Calculated properties

formula  space group  functional  V/N [Å3/atom]  expt.
Ga2Te5  C2/m, #12  r²SCAN+rVV10  32.0  -
Ca3Sn2PbSe6  C2/m, #12  PET-MAD-S 1.6 (machine-learned potential)  27.2  -
C6H6BrClKNO3S  P21/c  r²SCAN+rVV10  12.6  volume = 13.23 Å³/atom (293 K, diffraction)
Pb5SSe3Te  R3m, #160  PBEsol  28.8  -